Computed values

At the r2SCAN+rVV10 level, spinel cadmium chromium sulfide shows a cell volume per atom of 19.2 Å³ per atom. Measurements on it find a volume of 19.05 Å³/atom (diffraction).

At the r2SCAN+rVV10 level, Cu3HgTeI3 [C2221, #20] shows a cell volume per atom of 28.8 Å³ per atom.

According to PBEsol, at 300 K with vibrations, Zr2TaCN2 [R3m, #160] has a finite-temperature volume V at room temperature (DFT-PBEsol, vibrations included) of 11.80 Å³ per atom.

At the PET-MAD-S 1.6 (machine-learned potential) level, AlB2-type yttrium diboride [P6/mmm, #191] (-0.75% biaxial strain in the (10-10) plane) shows a lowest optical phonon frequency at Γ (imaginary shown as negative) of 328.9 1/cm.